Simulation summary

| Crystal | Symmetry | System | observed | Functional | Result |
|---|---|---|---|---|---|
| BiBeCl5 | C2/c | - | - | PET-MAD, harmonic, at constant volume, on a structure that the potential relaxed and DFT didn't | lattice specific heat C$_v$ at 298 K (harmonic phonons, ML potential) 156.1 J/(mol K) |
| InN | Cmc21 | - | InN (P63mc): standard entropy = 10.4 cal/(mol K) (298.15 K); InN (wurtzite, P63mc): linear thermal expansion coefficient = 3.8 10⁻⁶/K (298 K), heat capacity = 41.22 J/(mol K) | PET-OMAD-S (machine-learned potential) | coefficient of linear expansion at 300 K averaged over the three principal axes 4.342 10⁻⁶/K; heat-capacity-weighted average of the mode Grüneisen parameters at 300 K 0.803; heat capacity C$_p$ at 300 K 39.52 J/(mol K); S_298.15 47.00 J/(mol K) |
| strontiofluorite (strontium difluoride) (SrF2) | - | at 6 GPa | SrF2 (Fm-3m) at ambient pressure: heat capacity = 69.99 J/(mol K) (298.15 K, evaluated compilation), standard entropy = 82.1 J/(mol K) (298 K); SrF2 (fluorite, Fm-3m) at ambient pressure: linear thermal expansion coefficient = 18 10⁻⁶/K (300 K), Grüneisen parameter = 1.604 (300 K) | PBEsol | lowest zone-center optical phonon frequency (negative if imaginary) 253.3 cm^-1; coefficient of linear expansion at 300 K averaged over the three principal axes 12.21 10⁻⁶/K; heat-capacity-weighted average of the mode Grüneisen parameters at 300 K 1.480; heat capacity C$_p$ at 300 K 67.47 J/(mol K); S_298.15 75.15 J/(mol K) |
| rocksalt sodium fluoride (NaF) | - | - | linear thermal expansion coefficient = 36 10⁻⁶/K (293 K), Grüneisen parameter = 1.57 (298.15 K, thermodynamic), heat capacity = 46.85 J/(mol K) (298 K), standard entropy = 51.16 J/(mol K) (single crystal, 298.15 K) | PET-OMAD-S (machine-learned potential) | coefficient of linear expansion at 300 K averaged over the three principal axes 34.92 10⁻⁶/K; heat-capacity-weighted average of the mode Grüneisen parameters at 300 K 1.618; heat capacity C$_p$ at 300 K 47.70 J/(mol K); S_298.15 52.28 J/(mol K) |
| β-manganese(IV) oxide (MnO2) | P4$_2$/mnm, tetragonal | - | heat capacity = 54.02 J/(mol K) (pyrolusite, 298.15 K) | PBEsol, harmonic | vibrational heat capacity at 298 K from PBEsol harmonic phonon calculations 52.8 J/(mol K) |
| UCo$_2$B$_2$ | I4/mmm, tetragonal | - | - | PBEsol, harmonic, at constant volume | vibrational heat capacity at 298 K from PBEsol harmonic phonon calculations 102.0 J/(mol K) |
| RbTlO$_2$ | R$\bar{3}$m, rhombohedral | - | - | PBEsol | S_298.15 125.56 J/(mol K) |
| Na$_3$CuC$_4$ | R3m, rhombohedral | - | - | a learned potential, harmonic, at constant volume, on a structure that the potential relaxed and DFT didn't | lattice specific heat C$_v$ at 298 K (harmonic phonons, ML potential) 163.2 J/(mol K) |
| Ag$_3$SO$_4$ | Fm$\bar{3}$m, cubic | - | - | r²SCAN+D4, quasi-harmonic to first order, at constant pressure | C$_p$(300 K) from r2SCAN 155.2 J/(mol K) |
| chromic arsenate (CrAsO$_4$) | Cmmm, orthorhombic | - | CrAsO4 (phase not stated): heat capacity = 119.1 J/(mol K) (298.15 K) | PET-OMat, quasi-harmonic to first order, at constant pressure (on a structure that the potential relaxed and DFT didn't) | heat capacity at constant pressure at 300 K by a learned potential 108.0 J/(mol K) |
| NaCoF$_3$ | R3, rhombohedral | - | - | a learned potential, harmonic, on a structure that the potential relaxed and DFT didn't | MLIP ratio of the top to the bottom of the first phonon gap (1 if gapless) 1; zero-point energy from a machine-learned potential 44.6 meV per atom; vibrational contribution to the entropy at T = 298 K (ML potential) 137.5 J/(mol K) |
| SrRhGa | P4/nmm, tetragonal | - | - | PBEsol, harmonic, at constant volume | vibrational heat capacity at 298 K from PBEsol harmonic phonon calculations 71.7 J/(mol K) |
| Pt$_5$SnP | P4/mmm, tetragonal | - | - | r²SCAN, harmonic | band-edge frequency ratio f$_{upper}$/f$_{lower}$ of the first phononic bandgap calculated with r2SCAN (1 if no gap exists) 1.34; phonon zero-point energy computed with the r2SCAN functional 24.2 meV per atom; harmonic vibrational entropy at 298 K from r2SCAN 290.5 J/(mol K) |
| Y2Ru3Si5 | Ibam | - | - | PBEsol, quasi-harmonic to first order, at constant pressure, with the electrons' part, if any | C$_p$ at 300 K (PBEsol) 225 J/(mol K) |
| CaAc$_2$P$_2$ | P4/nmm, tetragonal | - | - | PBEsol, harmonic, at constant volume | vibrational heat capacity at 298 K from PBEsol harmonic phonon calculations 119.0 J/(mol K) |
| B2 CaTl | - | - | - | PBEsol | coefficient of linear expansion at 300 K averaged over the three principal axes 21.02 10⁻⁶/K; heat-capacity-weighted average of the mode Grüneisen parameters at 300 K 1.570; heat capacity C$_p$ at 300 K 50.90 J/(mol K); S_298.15 96.26 J/(mol K) |
| SrTaN$_2$ | R$\bar{3}$m, rhombohedral | - | - | a learned potential, quasi-harmonic to first order, at constant pressure, on a structure that the potential relaxed and DFT didn't | heat capacity at constant pressure at 300 K by a learned potential 82.8 J/(mol K) |
| KLaO$_2$ | R$\bar{3}$m, rhombohedral | - | - | PBEsol | lowest zone-center optical phonon frequency (negative if imaginary) 88.81 cm^-1; coefficient of linear expansion at 300 K averaged over the three principal axes 14.22 10⁻⁶/K; α$_{⊥c}$(300 K) 9.313 10⁻⁶/K; linear thermal expansivity along c at 300 K 24.05 10⁻⁶/K; heat-capacity-weighted average of the mode Grüneisen parameters at 300 K 1.409; heat capacity C$_p$ at 300 K 91.56 J/(mol K) |
| alpha-zirconium (Zr) | - | - | linear thermal expansion coefficient = 5.85 10⁻⁶/K (hcp, 293 K), Grüneisen parameter = 0.92 (hexagonal), heat capacity = 25.2 J/(mol K) (273 to 373 K), standard entropy = 38.9 J/(mol K) (hcp, 298 K) | PBEsol | lowest zone-center optical phonon frequency (negative if imaginary) 69.35 cm^-1; coefficient of linear expansion at 300 K averaged over the three principal axes 5.400 10⁻⁶/K; heat-capacity-weighted average of the mode Grüneisen parameters at 300 K 0.868; heat capacity C$_p$ at 300 K 25.00 J/(mol K); S_298.15 40.92 J/(mol K) |
| K$_4$OBr$_2$ | I4/mmm, tetragonal | - | - | r²SCAN, quasi-harmonic to first order, at constant pressure, with the electrons' part, if any | C$_p$(300 K) from r2SCAN 177.1 J/(mol K) |
| CaPd$_2$P$_2$ | I4/mmm, tetragonal | - | - | PBEsol | lowest zone-center optical phonon frequency (negative if imaginary) 80.12 cm^-1; coefficient of linear expansion at 300 K averaged over the three principal axes 13.87 10⁻⁶/K; heat-capacity-weighted average of the mode Grüneisen parameters at 300 K 2.220; heat capacity C$_p$ at 300 K 119.40 J/(mol K); S_298.15 162.00 J/(mol K) |
| NiCu$_2$Zn | P4/mmm, tetragonal | - | - | PBEsol | lowest zone-center optical phonon frequency (negative if imaginary) 168.4 cm^-1; coefficient of linear expansion at 300 K averaged over the three principal axes 13.53 10⁻⁶/K; heat-capacity-weighted average of the mode Grüneisen parameters at 300 K 2.000; heat capacity C$_p$ at 300 K 96.56 J/(mol K); S_298.15 122.92 J/(mol K) |
| CaNi$_2$As$_2$ | I4/mmm, tetragonal | - | - | PBEsol | lowest zone-center optical phonon frequency (negative if imaginary) 42.67 cm^-1; coefficient of linear expansion at 300 K averaged over the three principal axes 17.85 10⁻⁶/K; heat-capacity-weighted average of the mode Grüneisen parameters at 300 K 2.152; heat capacity C$_p$ at 300 K 123.20 J/(mol K); S_298.15 172.85 J/(mol K) |
| RbPtTl$_4$Te$_2$ | P4/mmm, tetragonal | element: Rb | - | PET-MAD, harmonic (on a structure that the potential relaxed and DFT didn't) | MLIP ratio of the top to the bottom of the first phonon gap (1 if gapless) 1; zero-point energy from a machine-learned potential 12.7 meV per atom; vibrational contribution to the entropy at T = 298 K (ML potential) 444.0 J/(mol K); lattice specific heat C$_v$ at 298 K (harmonic phonons, ML potential) 197.6 J/(mol K); MLIP-predicted mean rubidium phonon frequency 48 cm^-1; √⟨u²⟩ per Cartesian direction for Rb at T = 298 K (machine-learned force field) 0.210 angstrom |
| GaMoO$_4$ | C2/m, monoclinic | - | - | a learned potential, harmonic, on a structure that the potential relaxed and DFT didn't | MLIP ratio of the top to the bottom of the first phonon gap (1 if gapless) 1; zero-point energy from a machine-learned potential 75.8 meV per atom; vibrational contribution to the entropy at T = 298 K (ML potential) 95.4 J/(mol K) |
| Tb$_2$Rh$_3$In | R$\bar{3}$m, rhombohedral | - | - | a learned potential, quasi-harmonic to first order, at constant pressure, on a structure that the potential relaxed and DFT didn't | heat capacity at constant pressure at 300 K by a learned potential 147.6 J/(mol K) |
| scandium orthoborate (ScBO$_3$) | C2/c, monoclinic | - | - | a learned potential, harmonic, on a structure that the potential relaxed and DFT didn't | MLIP ratio of the top to the bottom of the first phonon gap (1 if gapless) 1.03; zero-point energy from a machine-learned potential 102.1 meV per atom; vibrational contribution to the entropy at T = 298 K (ML potential) 62.5 J/(mol K) |
| Al$_2$GaN$_3$ | I4/mmm, tetragonal | - | - | PBEsol | lowest zone-center optical phonon frequency (negative if imaginary) 202.9 cm^-1; linear thermal expansivity along c at 300 K 8.510 10⁻⁶/K; heat capacity C$_p$ at 300 K 106.98 J/(mol K); S_298.15 80.46 J/(mol K) |
| ZrAg2Zn | Fm-3m | - | - | PBEsol | lowest zone-center optical phonon frequency (negative if imaginary) 114.2 cm^-1; coefficient of linear expansion at 300 K averaged over the three principal axes 13.56 10⁻⁶/K; heat-capacity-weighted average of the mode Grüneisen parameters at 300 K 2.156; heat capacity C$_p$ at 300 K 100.20 J/(mol K); S_298.15 167.88 J/(mol K) |
| HfPdAu2 | Pmmn | element: Au | - | a learned potential, harmonic, at constant volume, on a structure that the potential relaxed and DFT didn't | lattice specific heat C$_v$ at 298 K (harmonic phonons, ML potential) 96.8 J/(mol K) |
| ScNi | Pm-3m | - | - | PBEsol | coefficient of linear expansion at 300 K averaged over the three principal axes 11.94 10⁻⁶/K; heat-capacity-weighted average of the mode Grüneisen parameters at 300 K 1.631; heat capacity C$_p$ at 300 K 48.98 J/(mol K); S_298.15 68.92 J/(mol K) |
| zinc monoselenide (ZnSe) | Cmc2$_1$, orthorhombic | - | ZnSe (F-43m): Grüneisen parameter = 0.75 (high-temperature value, thermal expansion), heat capacity = 49 J/(mol K) (300 K); ZnSe (zincblende, F-43m): linear thermal expansion coefficient = 7.6 10⁻⁶/K; ZnSe (α, F-43m): standard entropy = 68.1 J/(mol K) (298.15 K, Knudsen effusion) | PET-OMAD-S (machine-learned potential) | coefficient of linear expansion at 300 K averaged over the three principal axes 8.371 10⁻⁶/K; heat-capacity-weighted average of the mode Grüneisen parameters at 300 K 0.904; heat capacity C$_p$ at 300 K 47.66 J/(mol K); S_298.15 73.14 J/(mol K) |